Simulation summary

According to r2SCAN+rVV10, hexagonal VW3Se8 (No. 187) has an average frequency weighted by the V partial VDOS of 259 cm^-1, an average frequency weighted by the W partial VDOS of 165 cm^-1 and an average frequency weighted by the Se partial VDOS of 192 cm^-1.
According to r2SCAN, monoclinic Ba2LaRuO6 (No. 12) has an average frequency weighted by the Ba partial VDOS of 88 cm^-1, an average frequency weighted by the La partial VDOS of 151 cm^-1, an average frequency weighted by the Ru partial VDOS of 263 cm^-1 and an average frequency weighted by the O partial VDOS of 352 cm^-1.
At the r2SCAN level, orthorhombic Sr2ZrO4 (No. 55) shows an average frequency weighted by the Sr partial VDOS of 155 cm^-1, an average frequency weighted by the Zr partial VDOS of 210 cm^-1 and an average frequency weighted by the O partial VDOS of 384 cm^-1.
At the r2SCAN+rVV10 level, Hg3BeSe4 (I-42m) shows an average frequency weighted by the Hg partial VDOS of 59 cm^-1, an average frequency weighted by the Be partial VDOS of 431 cm^-1 and an average frequency weighted by the Se partial VDOS of 152 cm^-1.
According to r2SCAN, rhombohedral YRhF6 (No. 148) has an average frequency weighted by the Y partial VDOS of 188 cm^-1, an average frequency weighted by the Rh partial VDOS of 261 cm^-1 and an average frequency weighted by the F partial VDOS of 303 cm^-1.
According to r2SCAN+rVV10, Ag5In2Cl12 (C2/m) has an average frequency weighted by the Ag partial VDOS of 78 cm^-1, an average frequency weighted by the In partial VDOS of 127 cm^-1 and an average frequency weighted by the Cl partial VDOS of 164 cm^-1.
At the r2SCAN level, Ba2PaO4 (Pbam) shows a centroid of the phonon DOS of 227 cm^-1, a Debye temperature θD from the average phonon frequency of 435 K, a largest phonon band gap of 10 cm^-1, an E_ZPE of 42.2 meV per atom and a heat capacity per unit mass at constant volume and 298 K of 0.271 J/g·K.
According to r2SCAN, Sr5V3O13 (P63/m) has an average frequency weighted by the Sr partial VDOS of 131 cm^-1, an average frequency weighted by the V partial VDOS of 427 cm^-1 and an average frequency weighted by the O partial VDOS of 401 cm^-1.
At the r2SCAN level, Ta6Ni16Si7 G phase shows an average frequency weighted by the Ta partial VDOS of 123 cm^-1, an average frequency weighted by the Ni partial VDOS of 222 cm^-1 and an average frequency weighted by the Si partial VDOS of 354 cm^-1.
At the r2SCAN level, triclinic Ba2P2TeO9 (No. 2) shows an average frequency weighted by the Ba partial VDOS of 98 cm^-1, an average frequency weighted by the P partial VDOS of 631 cm^-1, an average frequency weighted by the Te partial VDOS of 179 cm^-1 and an average frequency weighted by the O partial VDOS of 472 cm^-1.
At the r2SCAN+rVV10 level, rhombohedral HgInAsSe (No. 160) shows a centroid of the phonon DOS of 124 cm^-1, a Debye temperature θD from the average phonon frequency of 238 K, a largest phonon band gap of 17 cm^-1, an E_ZPE of 23.1 meV per atom and a heat capacity per unit mass at constant volume and 298 K of 0.204 J/g·K.
At the r2SCAN+rVV10 level, orthorhombic CsGdZnTe3 (No. 63) shows an average frequency weighted by the Cs partial VDOS of 54 cm^-1, an average frequency weighted by the Gd partial VDOS of 95 cm^-1, an average frequency weighted by the Zn partial VDOS of 125 cm^-1 and an average frequency weighted by the Te partial VDOS of 98 cm^-1.
According to r2SCAN, orthorhombic SrAcAl3O7 (No. 35) has an average frequency weighted by the Sr partial VDOS of 136 cm^-1, an average frequency weighted by the Al partial VDOS of 485 cm^-1, an average frequency weighted by the Ac partial VDOS of 102 cm^-1 and an average frequency weighted by the O partial VDOS of 453 cm^-1.
At the r2SCAN+U level, BaBi3Fe3TiO12 (R3) shows an average frequency weighted by the Ba partial VDOS of 121 cm^-1, an average frequency weighted by the Bi partial VDOS of 95 cm^-1, an average frequency weighted by the Fe partial VDOS of 245 cm^-1, an average frequency weighted by the Ti partial VDOS of 325 cm^-1 and an average frequency weighted by the O partial VDOS of 383 cm^-1.
At the r2SCAN+rVV10 level, CrGeTe3 (R-3) shows a centroid of the phonon DOS of 142 cm^-1, a Debye temperature θD from the average phonon frequency of 272 K, a largest phonon band gap of 52 cm^-1, an E_ZPE of 26.4 meV per atom and a heat capacity per unit mass at constant volume and 298 K of 0.234 J/g·K. Experiment gives it a Debye temperature of 198 K (layered rhombohedral, single crystal, calorimetric, specific heat).
At the r2SCAN+rVV10 level, tetragonal Au2Se (No. 129) shows an average frequency weighted by the Au partial VDOS of 78 cm^-1 and an average frequency weighted by the Se partial VDOS of 155 cm^-1.